Measurements on CuO (C2/c) find a Poisson's ratio of 0.31 (polycrystal, measured elastic data extrapolated to full density) and a Debye temperature of 390 K (calorimetric, low-temperature heat capacity). According to PBEsol, NaCl-type copper(II) oxide has an elastic stiffness coefficient c44 of 49.10 GPa, a Poisson's ratio (Voigt–Reuss–Hill average) of 0.407, a longitudinal wave velocity of the polycrystalline aggregate of 6.019 km/s, a polycrystalline transverse sound velocity of 2.378 km/s and an elastic Debye temperature θ_D of 384.1 K.
According to PBEsol, rhombohedral Ga₄Al₃PAs₆ in R3m has an effective mass of electrons of 0.06 m0.
At the DD-RSH-CAM level, Cl_S (site 2 of 3) in triclinic ordered ReS₁.₅Te₀.₅ in P-1 (site fraction 1/18) shows a calculated largest gap near E_F of 1.051 eV, a calculated energy separation between the highest filled and lowest empty states of 1.051 eV, a cell spin magnetic moment of 1 Bohr magnetons and a maximum atom-resolved spin moment of 0.677 Bohr magnetons.
According to r²SCAN, tetragonal In₃GaAs₃P in P4/mmm (+2.4% equibiaxial strain in (001)) has an ε_⊥ (normal to the (001) plane) of -1.109 %.
At the HSE06 + spin-orbit coupling level, electrons as charge carriers in tetragonal Na₂CaP₄O₁₂ in P4/nbm shows a (PF/τ)_max (300 K) of 3.0 ×10¹⁰ W/(m K² s), a (PF/τ)_max (600 K) of 8.2 ×10¹⁰ W/(m K² s) and a (PF/τ)_max (900 K) of 16 ×10¹⁰ W/(m K² s).
According to r²SCAN+rVV10 with HSE06 band edges, Cdᵢ in hexagonal caesium cadmium bromide in P6₃/mmc (remark: further charges may be stable) has a zero-phonon line (ZPL) for hole capture at q = +1 of 2.32 eV, a lattice reorganization energy λ (h⁺ capture, initial q = +1) of 1.02 eV, a mean phonon energy E_ph for capture of a hole by the +1 charge state of 15 meV, a lower-bound estimate of the Huang–Rhys parameter S for hole trapping in charge state +1 of 66.7, a classical NMP hole-capture barrier (initial charge state +1) of 0.41 eV and an E_em (radiative h⁺ capture, initial charge +1) of 1.30 eV.
According to r²SCAN, rhombohedral Li₃Pt₂In₃ in R3m has a lightness in the CIE L*a*b* color space of 82, a CIE a* of 11, a CIELAB b* of 28 and a C*_ab of 30.
At the r²SCAN level, orthorhombic SrCaAl₄O₈ in Imm2 shows an elastic tensor component C11 of 166 GPa, an elastic tensor component C12 of 54.2 GPa, an elastic tensor component C13 of 44.7 GPa, an elastic tensor component C22 of 195 GPa, an elastic tensor component C23 of 76.1 GPa and an elastic tensor component C33 of 169 GPa.
At the r²SCAN level, tetragonal hafnium orthosilicate in I4₁/amd (biaxially strained by +2% in the (110) plane, cell otherwise fixed) shows a min. optical phonon freq. at Γ (imag. as negative) of 135.8 cm-1.
At the r²SCAN level, Zr2FeCo3 in R-3m shows a real part ε_1 of the complex permittivity for 633 nm light of 1.4 and an Im(ε) at 633 nm of 28.
According to r²SCAN, tetragonal Nb₂W₃ in I4/mmm has a shortest W–W bond length of 2.73 angstrom and a Nb–W nearest-neighbor distance of 2.78 angstrom.
According to HSE06, B2 MnPd in Pm-3m (-2.4% equibiaxial strain in (001)) (remark: not the ground state; doubtful) has an energy difference ΔE with respect to the unstrained lattice of -10.56 meV atom⁻¹.
According to r²SCAN, monoclinic Ti₂PdCu₃ in C2/c has a Ti-site V_zz of 2.16 ×10²¹ V/m², a η_Q(Ti) of 0.28, a magnitude of e²qQ/h at the Ti site of 12.9 MHz, a max. NQR freq. (Ti) of 2.74 MHz, a Pd-site V_zz of 5.48 ×10²¹ V/m² and a η_Q(Pd) of 0.09.
At the r²SCAN + spin-orbit coupling level, C6H6N4O4 in P-1 shows a valence-band spin splitting Δ_v of 0.00 meV, a valence-band spin-splitting coefficient α of 0.00 eV Å, a SOC-induced conduction-band spin splitting of 0.00 meV and a spin-splitting coefficient α for conduction electrons of 0.00 eV Å.
According to r²SCAN, orthorhombic MnAl₅ in Pmma has an average manganese spin moment with its induced spin polarisation included of 2.34 Bohr magnetons.
At the r²SCAN with HSE06 band edges level, V_Te in monoclinic LaCuTeS in P2₁/c (Δμ at the growth limit of lowest defect ΔH_f) (remark: further charges may be stable) shows a formation energy for E_F in the middle of the band gap of 2.34 eV.
At the r²SCAN+rVV10 level, tetragonal Cs₃ZnCl₅ in I4/mcm shows an rms atomic displacement of cesium per Cartesian direction at 298 K of 0.163 angstrom, an rms atomic displacement of zinc per Cartesian direction at 298 K of 0.148 angstrom and an rms atomic displacement of chlorine per Cartesian direction at 298 K of 0.175 angstrom.
At the r²SCAN+U level, triclinic Ag₂NiTeO₅ in P-1 (remark: the magnetic order is undecided) shows a site magnetic moment (max.) of 1.63 Bohr magnetons, a magnetization of 0.00 T and a min(E_non-FM) − E_FM of -0.6 meV per magnetic atom.
At the r²SCAN level, monoclinic BaScBSe₄ in P2₁/m shows an effective mass of electrons of 1.30 m0.
According to r²SCAN+rVV10, triclinic C₁₆H₁₂O₂S in P-1 has a S-site V_zz of -1.15 ×10²¹ V/m², a η_Q(S) of 0.19, a magnitude of e²qQ/h at the S site of 1.93 MHz and a max. NQR freq. (S) of 0.969 MHz.
At the r²SCAN level, monoclinic BaGe₂F₆ in C2/c shows an elastic tensor component C44 of 19.4 GPa, an elastic tensor component C55 of 11.5 GPa, an elastic tensor component C66 of 15.5 GPa, an elastic tensor component C15 of 3.9 GPa, an elastic tensor component C25 of -5.3 GPa and an elastic tensor component C35 of 2.8 GPa.
At the r²SCAN level, monoclinic CsSr(N₃)₃ in C2/c shows an elastic tensor component C11 of 38.2 GPa, an elastic tensor component C12 of 17.4 GPa, an elastic tensor component C13 of 14.6 GPa, an elastic tensor component C22 of 71.7 GPa, an elastic tensor component C23 of 21.1 GPa and an elastic tensor component C33 of 49.0 GPa.
At the r²SCAN level, orthorhombic Mg₈CuAu₂ in Immm shows an average Bader charge of Mg of 1.42 e, an average Bader charge of Cu of -3.50 e and an average Bader charge of Au of -3.93 e.
At the r²SCAN level, Y4CO2N in I4/mmm shows a η_Q(N) of 0.00, a magnitude of e²qQ/h at the N site of 0.360 MHz and a max. NQR freq. (N) of 0.270 MHz.
At the r²SCAN+D3(BJ)-ATM level, BiNO4 in Aem2 shows an enthalpy of formation of -0.74 eV per atom.
According to r²SCAN, orthorhombic Cs₂(HF)(HF₂)Cl in Fmm2 has a convex hull distance ΔE_hull of 42 meV atom⁻¹, a cohesive energy (E_coh) of 3.42 eV per atom and a crystal density of 3.51 g/cm3.
At the HSE06 level, triclinic C₆H₄O₄N₂·H₂O in P-1 shows a calculated smallest valence-to-conduction band separation at the same k-point of 3.87 eV.
According to r²SCAN, rhombohedral LaHf₂Co₉ in R-3m has a size of the spin moment per lanthanum atom with spin-orbit interaction included of 0.22 Bohr magnetons, a size of the spin moment per hafnium atom with spin-orbit interaction included of 0.35 Bohr magnetons and a total spin moment (SOC included) of 11.62 μB per formula unit.
According to rev-vdW-DF2, monoclinic NiV₂S₆ in C2/m has an average volume per atom of 16.4 Å3/atom.
According to r²SCAN+U, orthorhombic V₂SiO₅ in Fddd has a Pugh's ductility index (B/G) of 2.73, a longitudinal sound velocity of 8.74 km/s, a sound velocity v_T (shear mode) of 4.34 km/s, a v_m of 4.87 km/s, a θ_Debye of 647 K and a minimal lattice thermal conductivity (k_min) of 1.9 W/(m K).
At the r²SCAN level, Sn-119 Moessbauer spectrometry of tetragonal Rh₃SnB in P4/mbm shows a chemical isomer shift of tin relative to SnO₂ or CaSnO₃ of 1.49 mm/s, a Sn Mössbauer ΔE_Q of -1.67 mm/s, a Sn-site V_zz of 20.1 ×10²¹ V/m² and a η_Q(Sn) of 0.16.
At the HSE06 + spin-orbit coupling level, valence-band holes in monoclinic scandium carbodiimide in C2/m shows a (PF/τ)_max (300 K) of 8.5 ×10¹⁰ W/(m K² s), a (PF/τ)_max (600 K) of 17 ×10¹⁰ W/(m K² s) and a (PF/τ)_max (900 K) of 25 ×10¹⁰ W/(m K² s).